Crystal; Space group; System; Method; Remark; Result; lab value
MgCuO2; P-4m2; -; MACE-MPA-0 (machine-learned potential); -; lowest ω_opt(Γ) (< 0 if imaginary) 183.2 cm⁻¹; -
CaPdSn2; Cmcm; -; r2SCAN; -; "volumetric mass density 6.86 g/cm3; decomposition energy (negative if stable) -10 meV per atom; cohesive energy (E_coh) 3.86 eV atom⁻¹; N(EF) 0.31 per eV per atom"; -
Mn2FeO6; P1; -; r2SCAN+U; -; volumetric mass density 4.87 g/cm3; -
RaSeO3; Pm-3m; -; r2SCAN+rVV10; -; mean atomic volume 14 Å³/atom; -
Li4AgCl5; I-4; -; HSE06; -; calculated smallest direct band-gap energy Eg,dir 5.45 eV; -
Cu2NiSn; F-43m; -; r2SCAN+rVV10; -; magnetic moment per atom 0.0 μB/atom; -
CrF3 (chromium trifluoride); R-3c; -; r2SCAN+rVV10; -; mean atomic volume 11 Å³/atom; -
VNiAs2; Pnma; -; r2SCAN; -; magnetic moment per atom 0.0 μB/atom; -
HfSnS2Se2; -; atomically thin sheet, uniaxially strained in-plane by +1%, normal to a shortest lattice vector; RPBE; -; calculated electronic band gap 0.0 eV; -
LiNiAs; Pnma; -; r2SCAN; -; "volumetric mass density 5.62 g/cm3; cohesive energy (E_coh) 3.62 eV atom⁻¹; N(EF) 0.469 per eV per atom"; -
Nb3C; R-3c; no spin; r2SCAN; -; mean atomic volume 15 Å³/atom; -
GeSi9; I-4; -2.4% biaxial strain in the (001) plane; GFN1-xTB (tight binding); -; "strain energy 10.83 meV per atom; mean in-plane stress σ∥ (positive = tensile) -3.365 GPa"; -
K (potassium metal); Im-3m; -; SCAN; -; mean atomic volume 72 Å³/atom; volume 71.77 Å³/atom (66 K, diffraction)
NaKGeF6; F-43m; -; PET-MAD-S 1.6 (machine-learned potential); -; mean atomic volume 15 Å³/atom; -
α-MgCl2; R-3m; sheet, 1 layer; LDA; -; cleavage energy 0.2 J/m²; -
MnCo2Zn; Fm-3m; -; r2SCAN; -; compression modulus 145 GPa; -
LiO3; Imm2; -; r2SCAN+rVV10; -; compression modulus 48 GPa; -
NaSrBiF6; P-3; -; at 0 K, the Pockels tensor; -; "largest component of the clamped Pockels tensor 0.00 pm/V; highest ratio of constant-strain n³r to relative permittivity along the field 0.00 pm/V; maximum clamped electro-optic figure of merit n³r 0.0 pm/V"; -
CsMn2SnS6; Cmcm; -; PBE; -; magnetic moment per atom 0.5 μB/atom; -
SrNi2Si2; I4/mmm; -; r2SCAN, from the optical spectrum; -; intraband plasma energy ħω_p 5.42 eV; -
K2PbCl6 (potassium hexachloroplumbate); P-3; -; r2SCAN+rVV10; -; "volumetric mass density 3.34 g/cm3; cohesive energy (E_coh) 3.00 eV atom⁻¹"; -
BiZnO2Cl; P4mm; -; r2SCAN+rVV10; -; mean atomic volume 18 Å³/atom; -
ordered Mg0.5Zn0.5O; P4/mmm; -; PET-OMAD-S (machine-learned potential); -; "polycrystalline shear wave velocity 4.353 km s⁻¹; ΘD (elastic) 679.0 K"; -
Li2RhCdSn; R3m; -; r2SCAN+rVV10; -; calculated electronic band gap 0.0 eV; -
Cu4GaNbO8; I-4m2; -; PET-OMat-S (machine-learned potential); -; lowest ω_opt(Γ) (< 0 if imaginary) 89.13 cm⁻¹; -
aluminum-doped 4H-SiC with a doping concentration of 10^17.2 cm⁻³, grown at 1300 °C, an anion share of 1 and a hydrogen pressure of 10^−1 bar; -; -; VASP (PBEsol with hybrid band edges); hydrogen from H2 or its compound with the anion, whichever gives it the lower chemical potential; "log₁₀ of the free-hole density nh in cm⁻³ 15.38; log10 of the compensating charge density in e/cm³ 12.66; supersaturation Δμ -0.934 eV"; -
Cs2GeCl6 (cesium hexachlorogermanate); Fm-3m; (111) slab, 11.4 Å thin film; LDA; -; surface electron affinity 4.6 eV; -
Pb3SSe2; Immm; neutral antisite selenium on the lead sublattice (Se_Pb) (site 2 of 2), 30-atom simulation cell; optB88-vdW; -; "calculated largest eigenvalue gap in the neighborhood of the Fermi level 0.313 eV; calculated HOMO-LUMO energy gap ΔEHL 0.313 eV"; -
Rb3PdF5; P4/mbm; -; r2SCAN; -; "volumetric mass density 4.31 g/cm3; decomposition energy (negative if stable) 8 meV per atom; cohesive energy (E_coh) 3.67 eV atom⁻¹"; -
ordered K0.5Na0.5TaS2; P-3m1; temperature: 300; Boltzmann equation in PET-MAD, on a structure that the potential relaxed and DFT didn't; -; "average κL at 300 K (MLIP, BTE) 12.72 W/m-K; lattice thermal conductivity along the most conductive direction at 300 K from the Boltzmann transport equation with a machine-learned potential 17.56 W/m-K; MLIP-BTE phonon thermal conductivity at 300 K, minimised over all directions 3.03 W/m-K; ratio of κL along the most conductive direction to that along the least conductive at 300 K (Boltzmann transport, ML interatomic potential) 5.80; κL,avg (300 K, isotopically pure, BTE, MLIP) 12.81 W/m-K; mean relative phonon linewidth at 300 K (BTE, machine-learning potential) 1.0 %"; -
MgRuB; Fddd; -; r2SCAN; -; mean atomic volume 13 Å³/atom; -
LaRh4In4; P4/nmm; -; r2SCAN; -; mean atomic volume 20 Å³/atom; -